First-principles data

BiMn2GaS6 (P21/m, No. 11)
functional: r²SCAN
Fermi-level DOS projected onto Bi 6s orbitals (per eV per Bi atom): 0.017
Fermi-level DOS projected onto Bi 6p orbitals (per eV per Bi atom): 0.048
Fermi-level DOS projected onto Mn 3d orbitals (per eV per Mn atom): 0.47
Fermi-level DOS projected onto Ga 4s orbitals (per eV per Ga atom): 0.010
Fermi-level DOS projected onto Ga 4p orbitals (per eV per Ga atom): 0.027
Fermi-level DOS projected onto S 3p orbitals (per eV per S atom): 0.31

GeO2 (germania) (P3121, No. 152), C diffusing interstitially, α-quartz, q=0
functional: HSE06
migration barrier along [0 0 1]: 2.77 eV

chalcopyrite MgSnP2
functional: derived from AMSET without the carriers' screening of phonons (r2SCAN's bands fitted to HSE06's, with spin-orbit coupling), and from the phonons' Boltzmann equation (r2SCAN+rVV10)
p-type zT_max at 600 K with κ_lat extrapolated from 300 K: 0.163

ordered BaSe0.8S0.2 (Immm, No. 71), Fe dopant on a Ba site, site 4i at 0 0 0.4
functional: r2SCAN+rVV10 with HSE06 band edges
transition level ε(4+/+) measured from the VBM: 0.14 eV
transition level ε(4+/+) measured down from the CBM: 2.70 eV
transition level ε(+/0) measured from the VBM: 0.90 eV
transition level ε(+/0) measured down from the CBM: 1.94 eV
transition level ε(0/-) measured from the VBM: 2.52 eV
transition level ε(0/-) measured down from the CBM: 0.32 eV

LaTaO4 (lanthanum tantalate) (C2/c, No. 15)
functional: r²SCAN
hull distance: 0.0 meV/atom
cohesion energy: 7.39 eV/atom
volumetric mass density: 7.69 g cm⁻³
heat of formation with spin-orbit effects included: -3.515 eV/atom

Ti2MoAl (P4/mmm)
functional: r²SCAN
plasma energy: 4.12 eV
root-mean-square Fermi velocity: 4.25 ×10⁵ m/s
ρ_0λ product: 12.8 ×10⁻¹⁶ Ω m²
lowest free-carrier plasma energy: 3.36 eV
largest principal plasma frequency: 4.45 eV
best-axis ρλ: 11.3 ×10⁻¹⁶ Ω m²

Ba3YSn2O9 (P-3m1, No. 164)
functional: r²SCAN
plasma energy: 1.34 eV
root-mean-square Fermi velocity: 1.67 ×10⁵ m/s
ρ_0λ product: 48.9 ×10⁻¹⁶ Ω m²
lowest free-carrier plasma energy: 1.32 eV
largest principal plasma frequency: 1.35 eV
best-axis ρλ: 48.5 ×10⁻¹⁶ Ω m²

Y3Ni4Cu2 (C2/m)
functional: r²SCAN
C44: 46.8 GPa
C55: 23.9 GPa
C66: 34.0 GPa
C15: -8.4 GPa
C25: 8.9 GPa
C35: 1.8 GPa

ZrTe5 (zirconium pentatelluride) (Cmcm, No. 63)
functional: rev-vdW-DF2
calculated bandgap: 0.00 eV
measured: band gap = 0.01 eV (orthorhombic Cmcm, single crystal, 2 K, magneto-optical transmission)

Mg2HfO4 (C2/m, No. 12)
functional: r²SCAN
volumetric mass density: 5.416 g cm⁻³
avg. NN distance r_NN: 1.979 Å
a: 10.98 Å
cell parameter along the b axis: 3.302 Å
c: 5.133 Å
angle β between the conventional lattice vectors a and c: 106.4 deg

N3Cl (chlorine azide) (Cmc21, No. 36), at 4 GPa
functional: r2SCAN+D3(BJ)
calculated E_g^dir: 2.166 eV

amorphous Ti0.68Nb0.18Al0.14O2.02
functional: r2SCAN+rVV10
remark: a learned potential made the glass; this method failed its lab check; its conductivities tend to be low
Allen–Feldman thermal conductivity κ_AF at T = 600 K: 1.36 W m⁻¹ K⁻¹

Na2MnCl6 (R-3, No. 148)
functional: HSE06
calculated bandgap: 1.96 eV

HfCoCuIn (F-43m, No. 216)
functional: r²SCAN
Fermi-level DOS projected onto Hf 5d orbitals (per eV per Hf atom): 0.49
Fermi-level DOS projected onto Co 3d orbitals (per eV per Co atom): 0.40
Fermi-level DOS projected onto Cu 3d orbitals (per eV per Cu atom): 0.12
Fermi-level DOS projected onto In 5s orbitals (per eV per In atom): 0.009
Fermi-level DOS projected onto In 5p orbitals (per eV per In atom): 0.12

Ca5Mg2Al (Pbam, No. 55)
functional: r²SCAN
interband contribution to ε_2 at 0.5 eV: 95
interband contribution to ε_2 at 0.75 eV: 56
interband contribution to ε_2 at 1 eV: 33
interband contribution to ε_2 at 1.25 eV: 17
interband contribution to ε_2 at 1.5 eV: 12
interband contribution to ε_2 at 2 eV: 7.9

Ni13Al4Sb2Si2O28 (C2/m, No. 12)
functional: r2SCAN+U
depth of the other spin channel's band edge below the valence band maximum: 0.13 eV
energy separation between the spin-up and spin-down conduction band minima: 0.15 eV

CsSnS3 (P-1, No. 2)
functional: r2SCAN+rVV10
S–S nearest-neighbor distance: 2.10 Å
closest Sn–S contact distance: 2.42 Å
closest Cs–S contact distance: 3.49 Å

Y2Sc2CSb2 (I4/mmm, No. 139)
functional: PET-OMAD-S (machine-learned potential)
frequency of the lowest Γ-point optical mode (negative values denote imaginary frequencies): 81.87 cm^-1

cubic ytterbia
functional: r²SCAN
mean atomic volume: 14.1 Å³/atom
measured: volume = 14.18 Å³/atom (diffraction)

HfPdAgAl (F-43m, No. 216)
functional: SCAN
mean atomic volume: 16.6 Å³/atom

BaReH9 (barium nonahydridorhenate) (P63/mmc, No. 194), holes
functional: r2SCAN+SOC
Seebeck coefficient α for a doping density of 1e+18/cm³ at 300 K: 457 μV K⁻¹
Seebeck coefficient α for a doping density of 1e+19/cm³ at 300 K: 263 μV K⁻¹
Seebeck coefficient α for a doping density of 1e+20/cm³ at 300 K: 107 μV K⁻¹
Seebeck coefficient α for a doping density of 1e+21/cm³ at 300 K: 57 μV K⁻¹

Au2Al (Pnma, No. 62)
functional: r²SCAN
mean atomic volume: 16.5 Å³/atom

Fm-3m NaBr(100) on Pm-3m KMgH3(110)
functional: r2SCAN+rVV10
W_sep: 0.440 J/m2
minimum interfacial distance: 2.09 Å
interface dipole potential: -0.821 eV

wolframite-type scandium niobate
functional: r²SCAN
heat capacity per unit mass at constant volume and 298 K: 0.554 J g⁻¹ K⁻¹

CdSc2S4 (Fd-3m, No. 227)
functional: BEEF-vdW
E_form: -1.61 eV/atom

BiGaF6 (R-3, No. 148)
functional: r2SCAN shifted to the HSE06 gap+SOC
n_∞: 1.62
high-frequency dielectric constant: 2.64
n at 589 nm: 1.65
Δn (long-wavelength limit): 0.005
optical anisotropy Δn (589 nm): 0.005
Abbe's number: 37

Ag3Bi3MnSe8 (R-3m, No. 166), at 300 K
functional: r2SCAN+rVV10
remark: metallic, and in good metals electrons carry most of the heat; the lattice part leaves out scattering by electrons, so may be too high
κ_lat (a axis): 0.95 W m⁻¹ K⁻¹
lattice thermal conductivity along [010]: 0.95 W m⁻¹ K⁻¹
κ_ph ∥ c: 0.71 W m⁻¹ K⁻¹

C2HN3 (Cmc21, No. 36)
functional: r²SCAN
c-axis electron effective mass: 0.46 m_e
electron m* (∥ b): 0.64 m_e
electron effective mass along a: 0.79 m_e

Fe3GaC (R-3m, No. 166)
functional: r²SCAN
⟨q_Bader⟩(Fe): 0.50 e
⟨q_Bader⟩(Ga): -0.04 e
⟨q_Bader⟩(C): -1.45 e

GeBiSbTe4, free-standing 2D crystal
functional: HSE06
E_form: -0.13 eV/atom

Ba2ScAg3Bi4 (P-4m2, No. 115)
functional: r2SCAN+rVV10
E_form: -0.57 eV/atom

ordered Sn0.375Si0.625 (P3m1, No. 156), Al dopant on a Sn site (next to 3 Si and 1 Sn), 16.7% Al
functional: LDA
N(E) within ~0.4 eV of E_F: 0.197 states/eV per atom